First-principles data

Q: What does r²SCANh give for CaTa4O11 (space group P6322)?
A: The calculated Eg is 5.0 eV.
Experimentally, CaTa4O11 (P6322) has a band gap of 4.4 eV (powder).

Q: What does DFT (r2SCAN) give for Ba3Pb2MgO6 (space group P-3m1)?
A: The nearest-neighbour Mg–O distance is 2.14 angstrom, the nearest-neighbour Pb–O distance is 2.14 angstrom and the nearest-neighbour Ba–O distance is 2.75 angstrom.

Q: What does r²SCAN+rVV10 give for RbMgMnTe3 (space group P2_1/m)?
A: The net magnetization is 0.0 μB/atom.

Task: estimate the DFT (r2SCAN) result for FrV2S4 (space group Pnnm).
Answer: nearest-neighbour V–S distance 2.35 angstrom and first-neighbor distance r(Fr–Fr) 3.40 angstrom

Task: estimate the r²SCAN+rVV10 result for the (0001) surface of La5Sb3Br (space group P63/mcm) (ending in half a plane of La2Br over La3Sb3).
Answer: shift of the outer La atoms toward the vacuum, relative to the slab midplane -0.19 angstrom and shift of the outer Br atoms toward the vacuum, relative to the slab midplane 0.12 angstrom

Q: What does DFT (r2SCAN) give for aluminum orthotantalate (space group Pnc2)?
A: The electron effective mass is 4.30 mₑ.

Q: What does DFT (r2SCAN) give for MnP-type palladium monogermanide?
A: The percent a-axis strain at 1% volumetric strain is 0.29, the percent change in lattice parameter b per 1% change in volume is 0.42 and the axial strain εc (%) at a volume strain of 1% is 0.29.

Task: estimate the DFT (r2SCAN) result for Sc6Rh2Ag (space group Immm).
Answer: unscreened Drude ħω_p 1.61 eV, minimum unscreened ħω_p over polarizations 1.37 eV, energy of the lowest-lying plasmon 11.84 eV, plasmonic FOM (−Re ε/Im ε) at 633 nm 0.19, solar absorptance at zero transmittance 43 % and daylight transmittance of a 10 nm film 28 %

Q: What does DFT (r2SCAN) give for RhPt2B (space group Pmmn)?
A: The absorption cross section per unit volume of a small sphere in water from 400 to 700 nm is 19 μm²/μm³ and the absorption cross section per unit volume of a small sphere in water from 700 to 1350 nm is 3.3 μm²/μm³.

Q: What does SevenNet-0 (machine-learned potential) give for nickel(II) hexachlorostannate(IV) (space group R-3)?
A: The GH is 18.68 GPa, the Hill-averaged Young's modulus is 42.93 GPa, the elastic constant C11 is 35.24 GPa, the elastic constant C12 is 0.76 GPa, the elastic constant C13 is 15.94 GPa and the elastic constant C33 is 69.64 GPa.

Task: estimate the r²SCAN with spin–orbit coupling result for NaLaGa4S8 (space group Fddd).
Answer: SOC-induced valence-band spin splitting 0.00 meV, spin-splitting parameter α of the valence band 0.00 eV Å, conduction band spin-splitting energy 0.00 meV and coefficient α of the linear-in-k spin splitting in the conduction band 0.00 eV Å

Task: estimate the DFT (r2SCAN) result for Sc11Mg9Rh4 (space group Cmmm).
Answer: Bader partial charge averaged over Sc sites 1.17 e and Bader partial charge averaged over Rh sites -3.02 e

Q: What does HSE06 with spin–orbit coupling give for holes in the valence band of BaSr3Ti4O12 (space group P4/mmm)?
A: The thermoelectric power at 900 K and a carrier density of 1e+18 cm⁻³ is 841 μV/K, the thermoelectric power at 900 K and a carrier density of 1e+19 cm⁻³ is 642 μV/K, the thermoelectric power at 900 K and a carrier density of 1e+20 cm⁻³ is 444 μV/K and the thermoelectric power at 900 K and a carrier density of 1e+21 cm⁻³ is 249 μV/K.

Task: estimate the hybrid DFT (HSE06) result for the (0001) surface of MnNi3 (space group R-3m) (16.2 Å film).
Answer: net magnetization 1.5 μB/atom

Q: What does DFT (r2SCAN) give for Ag3RuF6 (space group P2_1/c)?
A: The distance to the convex hull is 41 meV per atom, the atomization energy per atom is 3.48 eV atom⁻¹ and the calculated density is 6.32 g/cc.

Q: What does r²SCAN+rVV10 give for C18H15N5O (space group P-1)?
A: The me* (DOS) is 5.9 mₑ, the effective density of states in the conduction band at 300 K is 3.6e+20 per cm³, the energy of the next conduction band above the lowest one is 0.01 eV, the effective hole mass is 25 mₑ, the hole DOS mass mdh is 11 mₑ and the effective DOS Nv (T = 300 K) is 9e+20 per cm³.